Formula  System  Theory  Density of states N(E) averaged over approximately E_F ± 0.2 eV [states/eV per atom]  Mean Fermi velocity ⟨v_F⟩ [10⁵ m/s]  Drude plasma energy ħω_p averaged over directions [eV]  ρ_0λ averaged over transport directions [10⁻¹⁶ Ω m²]  Total energy per atom referenced to zero strain [meV per atom]  Average in-plane stress (tensile positive) [GPa]  expt.
rocksalt HfN  +2.4% (110) biaxial strain, out-of-plane dimension fixed  PBE  0.326  10.16  8.757  6.897  24.82  13.52  HfN (Fm-3m): plasma energy 8.01 eV (film, 295 K, Drude-Lorentz fit to published optical spectra)